Simulation summary

spinel sodium tungstate by r²SCAN+D4 => lattice parameter a 9.056 angstrom [experimental value: a = 9.122 Å (cubic spinel, ceramic, 300 K, powder XRD)]
Ruddlesden-Popper strontium orthostannate in I4/mmm, at p = 1.5 GPa by HSE => lattice parameter a 4.042 angstrom, cell length c 12.57 angstrom, density 5.786 g/cc, average distance from each atom to its closest neighbor 2.136 angstrom, smallest first-neighbour distance of strontium 2.392 angstrom, longest center-to-vertex distance in the Sr coordination polyhedron 2.392 angstrom [experimental value: Sr2SnO4 (K2NiF4 type, I4/mmm) at ambient pressure: a = 4.052, c = 12.58 Å]
rhombohedral AlZn<sub>3</sub>ScO<sub>6</sub> in R3m by GGA-PBEsol => lattice parameter a 3.213 angstrom, cell length c 41.14 angstrom, density 4.930 g/cc, average distance from each atom to its closest neighbor 1.943 angstrom
Pb4F7I in Cmcm by HSE => lattice parameter a 6.140 angstrom, lattice parameter b 25.40 angstrom, cell length c 6.017 angstrom [experimental value: a = 6.07, c = 25.077 Å (orthorhombic low-temperature ferroelastic phase, Bmmb, 296 K, Bmmb setting, single crystal X-ray diffraction, on the paper's own axes)]